Within TASK, NiWO4 [P2/c] (-2% biaxial strain in the (001) plane) (remark: not the ground state) is found to have a net magnetic moment of 0.3 μB per atom.
GdPd2Al3 [P6/mmm] was studied in r2SCAN, where its net magnetic moment equals 0.0 μB per atom.
Ca7CuPt2O12 [C2] was studied in r2SCAN, where its net magnetic moment equals 0.0 μB per atom.
Within HSE06, CdBeO2 [I-42d] is found to have a net magnetic moment of 0.0 μB per atom.
Within r2SCAN, BaRh2Ge2As4 [Pc] is found to have a net magnetic moment of 0.0 μB per atom.
In the lab, SrRuO3 (orthorhombic distorted perovskite (GdFeO3 type), Pnma) shows a saturation moment per atom of 0.28 μB (high-field magnetization). Within PBEsol, SrRuO3 [Imma] is found to have a net magnetic moment of 0.4 μB per atom.
Within r2SCAN+rVV10, GeW2O6 [P21/m] is found to have a net magnetic moment of 0.0 μB per atom.